compound  space group  system  functional  remark  result  measured
InTe-II  -  -  r²SCAN0  -  unit-cell parameter a 6.201 Å  a = 6.154 Å (NaCl type, metastable, retained from high pressure, X-ray powder diffraction)
monoclinic ZrAl3  C2/m  Hf_Zr center, 1-in-8 replacement  r²SCAN  -  unit-cell parameter a 5.645 Å; b-axis lattice constant 5.647 Å; cell parameter along the c axis 9.059 Å; mean distance between the dopant and its 12 nearest neighbours 2.891 Å; change in average atomic volume -0.281 %  -
Ni3Pt4Cu  P4/mmm  +3% uniaxial strain along [001]  PBEsol  -  unit-cell parameter a 2.667 Å; cell parameter along the c axis 14.70 Å; mass density 16.20 g/cm3; mean distance to the closest neighbouring atom 2.623 Å; d_min(Pt–first shell) 2.613 Å; d_max from Pt to its first coordination shell 2.673 Å  -
tetragonal TlS  I4/mcm  -  B3LYP  -  unit-cell parameter a 8.215 Å; cell parameter along the c axis 7.055 Å  a = 7.79, c = 6.8 Å (TlSe type (B37), tetragonal, X-ray diffraction)
orthorhombic Mg2ZnSb2  Ibam  -  r²SCAN  -  unit-cell parameter a 6.832 Å; b-axis lattice constant 11.86 Å; cell parameter along the c axis 5.906 Å; mass density 4.964 g/cm3; mean distance to the closest neighbouring atom 2.796 Å  -
ScAl2Si2  P-3m1  -  r²SCAN  -  unit-cell parameter a 4.118 Å; cell parameter along the c axis 6.281 Å; mass density 2.791 g/cm3; mean distance to the closest neighbouring atom 2.542 Å  -
delta′-NbN  P63/mmc  Lu_Nb center, 1-in-18 replacement  r²SCAN  -  unit-cell parameter a 2.988 Å; cell parameter along the c axis 5.563 Å; mean distance between the dopant and its 6 nearest neighbours 2.284 Å; change in average atomic volume 0.934 %  -
tetragonal TaFe2Pt  I-4m2  Mn_Fe center (site 1 of 2), 1-in-18 replacement  PBEsol  -  unit-cell parameter a 3.724 Å; cell parameter along the c axis 7.797 Å; mean distance between the dopant and its 12 nearest neighbours 2.686 Å; change in average atomic volume 0.223 %  -
orthorhombic Mg8SeTe7  Fmm2  (100) biaxial strain, ε = +1.5%  HSE06  -  unit-cell parameter a 8.926 Å; b-axis lattice constant 18.36 Å; cell parameter along the c axis 12.96 Å; mass density 3.648 g/cm3; mean distance to the closest neighbouring atom 2.741 Å; d_min(Se–first shell) 2.623 Å  -
rhombohedral AlH3  R-3c  -  vdW-DF2  -  unit-cell parameter a 4.662 Å; cell parameter along the c axis 11.850 Å  a = 4.449, c = 11.804 Å (α)
rhombohedral Mg2Zn5S7  R3m  Li_Mg center (site 2 of 2), 1-in-6 replacement  r²SCAN  -  unit-cell parameter a 3.839 Å; cell parameter along the c axis 66.75 Å; mean distance between the dopant and its 4 nearest neighbours 2.384 Å; change in average atomic volume -0.699 %  -
tetragonal Ta4WRu  P4/mmm  -  r²SCAN  -  unit-cell parameter a 3.202 Å; cell parameter along the c axis 9.836 Å; mass density 16.61 g/cm3; mean distance to the closest neighbouring atom 2.766 Å; average distance between Ta and its 14 nearest neighbours 2.986 Å  -
hexagonal In2Sb  P63/mmc  -  r²SCAN  doubtful: the k-mesh, or the interpolation on it, may be too coarse  unit-cell parameter a 5.375 Å; cell parameter along the c axis 6.530 Å  -
monoclinic Bi2WO6  C2/m  -  r²SCAN  -  unit-cell parameter a 16.23 Å; b-axis lattice constant 3.818 Å; cell parameter along the c axis 8.254 Å; mass density 9.265 g/cm3; mean distance to the closest neighbouring atom 2.055 Å; lattice angle β of the conventional cell 102.0 °  Bi2WO6 (Pca21): density 9.5 g/cm³
dolomite (CaMg(CO3)2)  -  -  rev-vdW-DF2  -  unit-cell parameter a 4.830 Å; cell parameter along the c axis 15.924 Å  a = 4.813, c = 16.022 Å (dolomite)
Ca2Mg4Zn  -  (0001) film, about 15 Å thick (on the ordered crystal's own axes)  PBEsol  -  unit-cell parameter a 5.209 Å; mean distance to the closest neighbouring atom 2.951 Å; height difference Δz between the highest and lowest atoms 12.85 Å  -
tetragonal Pb2LiCuS2F2  P-4m2  (001) biaxial strain, ε = -2.4%  HSE06  -  unit-cell parameter a 3.878 Å; cell parameter along the c axis 9.023 Å; mass density 7.184 g/cm3; mean distance to the closest neighbouring atom 2.454 Å; d_min(F–first shell) 2.506 Å; d_max from F to its first coordination shell 2.742 Å  -
trigonal PbCd2SeTe2  P3m1  -  r²SCAN  -  unit-cell parameter a 4.526 Å; cell parameter along the c axis 12.30 Å; mass density 5.829 g/cm3; mean distance to the closest neighbouring atom 2.829 Å  -
HgZnS2  -  (11-20) thin film, ~8 Å thick, indexed on the ordered crystal's axes  PBEsol  -  unit-cell parameter a 6.852 Å; b-axis lattice constant 6.941 Å; mean distance to the closest neighbouring atom 2.332 Å; height difference Δz between the highest and lowest atoms 6.677 Å  -
orthorhombic BaDy2CuO5  Pnma  -  r²SCAN+D4  -  unit-cell parameter a 12.119 Å; b-axis lattice constant 5.643 Å; cell parameter along the c axis 7.116 Å  a = 12.248, b = 5.66, c = 7.173 Å (diffraction, on the paper's own axes)
orthorhombic BaTi2Nb2O6  Cmmm  -  r²SCAN  -  unit-cell parameter a 5.795 Å; b-axis lattice constant 5.807 Å; cell parameter along the c axis 8.207 Å  -
orthorhombic Ru6Cd5P  Immm  10 GPa  r²SCAN  -  unit-cell parameter a 4.326 Å; b-axis lattice constant 6.500 Å; cell parameter along the c axis 12.89 Å; mass density 10.99 g/cm3; mean distance to the closest neighbouring atom 2.521 Å; d_min(Cd–first shell) 2.624 Å  -
orthorhombic Sr2Bi2O5  Pnma  -  PBEsol  -  unit-cell parameter a 14.244 Å; b-axis lattice constant 6.147 Å; cell parameter along the c axis 7.624 Å  a = 14.307 Å (powder XRD, on the paper's own axes)
monoclinic Cd3S2Te  Cm  -  r²SCAN  -  unit-cell parameter a 15.97 Å; b-axis lattice constant 4.326 Å; cell parameter along the c axis 10.22 Å  -